Computed values

compound	symmetry	system	experiment	theory	remark	result
C5H12CuN2O4	P-1	-	-	r2SCAN+rVV10	-	hole effective mass at 20° from [10−1] 49 m₀
CoRh3	P63/mmc	-	-	DFT (r2SCAN)	-	enthalpy of formation 0.00 eV per atom
NaClF	I4/mmm	-	-	hybrid DFT (HSE06)	-	density 2.410 g/cc; ⟨d_NN⟩ 2.191 Å; cell length a 3.369 Å; average Na-site bond length (5 nearest neighbors) 2.365 Å
Al2CS	I-42d	H_{i}	-	hybrid DFT (HSE06)	-	transition level ε(+/−) measured from the VBM 2.07 eV; transition level ε(+/−) measured down from the CBM 0.45 eV
intermetallic MoCuAl	Imma	-	-	MACE-MPA-0 (machine-learned potential)	-	lowest zone-centre optic mode frequency (negative when imaginary) 63.28 cm⁻¹
C3H3NOS2	P21/c	-	-	r2SCAN+rVV10 shifted to the HSE06 gap	-	refractive index at 5° from [001] at a wavelength of 589 nm 1.73; n (E ∥ b, λ = 589 nm) 1.93; principal refractive index at 589 nm (axis close to the bc-plane normal) 2.30
CaYCu4	F-43m	-	-	DFT (PBEsol)	-	density 6.420 g/cc; ⟨d_NN⟩ 2.741 Å; cell length a 7.346 Å; average Ca-site bond length (16 nearest neighbors) 3.079 Å
neodymium hafnate pyrochlore	-	-	band gap 5.0 eV (single crystal, ultraviolet absorption)	hybrid DFT (HSE06)	4f levels left out	theoretical band gap 5.52 eV
intermetallic TiTa2W	Fm-3m	-	-	DFT (r2SCAN)	-	L* 72; colour parameter a* 4; b* coordinate in CIELAB colour space -2; C* value in CIELAB color space 4
clinopyroxene CaGe2MnO6	-	-	-	r2SCAN+U	-	⟨q_Bader⟩(Ca) 1.64 e; ⟨q_Bader⟩(Mn) 1.58 e; ⟨q_Bader⟩(Ge) 2.44 e; ⟨q_Bader⟩(O) -1.35 e
As (01-12)/ML phosphorene	-	-	-	r2SCAN+rVV10 with HSE06 band edges	this method failed a lab check: a barrier's change between two contacts, against spectra	n-SBH 0.60 eV; p-SBH 0.917 eV
amorphous boron-carbon-nitrogen (29 at.% B, 65 at.% C and 6 at.% N, 2.743 g/cc)	-	-	-	r2SCAN+rVV10	a learned potential made the glass	P 7.8 GPa
lithium cobalt chloride (Li6CoCl8)	Fm-3m	-	-	r2SCAN+U	-	⟨q_Bader⟩(Li) 0.91 e; ⟨q_Bader⟩(Co) 1.27 e; ⟨q_Bader⟩(Cl) -0.84 e
InGaZnO4	P2/m	vacancy of Ga next to a vacancy of O, an ordered alloy	-	hybrid DFT (HSE06)	the host may rearrange around v_Ga(0); v_Ga can rearrange into a lower defect	pairing energy for Fermi energy at mid-gap (energy released on pairing) 2.64 eV; pairing energy for neutral pair from neutral constituents (energy released on pairing) 4.33 eV
ordered Sc0.2Al0.8N	I-4m2	-	-	DFT (r2SCAN)	doubtful	direction-averaged hole mass m_h (harmonic mean) 1.307 m₀
amorphous nickel-tungsten-boron (50 at.% Ni, 17 at.% W and 33 at.% B)	-	-	-	DFT (r2SCAN)	a learned potential made the glass	ρ (Kubo-Greenwood, 300 K) 168 uOhm cm
K2Na2Sn2Sb2IBr	R3m	-	-	HSE06+D3	-	theoretical lowest direct bandgap 1.83 eV; density 4.23 g/cc; formation energy with respect to competing phases 39 meV atom⁻¹
Ga3InSe3Te	Cm	-	-	rVV10	without LO-TO splitting	highest Γ-point phonon frequency 263 cm⁻¹
intermetallic CoPdNi4	F-43m	-	-	WC	-	near-Fermi-level density of states (DOS, window half-width ≈ 0.2 eV) 1.563 states/eV per atom; spin polarisation near the Fermi level -69.18 %; largest atomic spin magnetic moment 1.997 Bohr magnetons
Ca2Ge3O8	C2/m	Ca_{i}	-	r2SCAN with HSE06 band edges	further charges may be stable	unpaired electron count at charge +2 0.00; unpaired electron count at charge +1 1
intermetallic Fe4Ni5Pt	C2/m	-	-	DFT (r2SCAN)	-	magnetic moment on the platinum atom 0.37 Bohr magnetons
intermetallic Sr2RhZn5	I4mm	-	-	DFT (r2SCAN)	-	450 nm reflectance 58 %; 550 nm reflectance 59 %; 633 nm reflectance 65 %; 650 nm reflectance 66 %
TaN-terminated ε-Fe2N-structured Ta2N (−12−11)/Ta (110) interface	-	-	-	r2SCAN+rVV10	-	ideal work of separation 4.50 J m-2; adhesion work (no more than twice the surface energy of the metal) 4.50 J m-2; wetting angle 55 degrees; equilibrium interface separation d_eq 2.26 Å
C12H16CuN2O8	P-1	-	-	hybrid DFT (HSE06)	-	largest absolute integrated magnetization in any Cu atomic sphere 0.76 Bohr magnetons
yttrium platinum germanide (Y2PtGe3)	Fmmm	-	-	DFT (r2SCAN)	-	real part of the relative permittivity at 633 nm 5.4; absorptive part ε_2 of the complex permittivity for 633 nm light 26
BaBiSe3	C2/m	-	-	r2SCAN+SOC	-	magnitude of the valence-band spin splitting 0.00 meV; spin-splitting parameter α of the valence band 0.00 eV Å; conduction band spin-splitting energy 0.00 meV; spin-splitting coefficient α_CB 0.00 eV Å
GaAs0.5Sb0.5/In0.1875Al0.8125As heterostructure on GaAs0.5Sb0.5(001)	-	-	-	HSE06+SOC	-	conduction-band edge of In0.1875Al0.8125As above that of GaAs0.5Sb0.5 0.246 eV; valence-band edge of GaAs0.5Sb0.5 above that of In0.1875Al0.8125As 0.762 eV; theoretical band gap E_g of GaAs0.5Sb0.5 0.754 eV; theoretical band gap E_g of In0.1875Al0.8125As 1.761 eV
intermetallic Fe3AuAl4	P4/mmm	-	-	DFT (r2SCAN)	-	bare intraband plasma frequency ħω_p 3.76 eV; lowest bare plasma energy over all polarisations 3.09 eV; lowest-energy plasmon 18.54 eV; solar-weighted absorptance of an optically thick sample 48 %; fraction of daylight transmitted by a 10-nm-thick film 28 %; spectral width of the hyperbolic regime 0.00 eV
AsCd2Ge2P3	C2	temperature: 300	-	Boltzmann equation in PET-MAD, on a structure that the potential relaxed and DFT didn't	-	average κ_L at 300 K (MLIP, BTE) 10.24 W/(m K); largest principal value of the lattice thermal conductivity tensor at 300 K (machine learning interatomic potential, phonon BTE) 10.76 W/(m K); LTC in the most thermally resistive direction at 300 K from the phonon Boltzmann equation with MLIP force constants 9.87 W/(m K); κ_ph anisotropy ratio (max/min, 300 K, MLFF + BTE) 1.09; isotopically pure mean κ_L at 300 K (MLIP, BTE) 10.49 W/(m K); mean ratio of phonon linewidth to phonon frequency at 300 K from the Boltzmann equation with MLIP force constants 0.92 %
P-62m Pd2Si(0001) on Pm-3m TbZn(111), fit 2	-	-	-	r2SCAN+rVV10	-	ideal work of separation 3.40 J m-2; minimum atom–atom distance between film and substrate 2.40 Å; contact potential difference 2.11 eV
spinel zinc indate	-	-	-	hybrid DFT (HSE06)	-	theoretical band gap 2.95 eV
Ba2LaO6Sb	C2/m	-	-	hybrid DFT (HSE06)	-	theoretical band gap 5.80 eV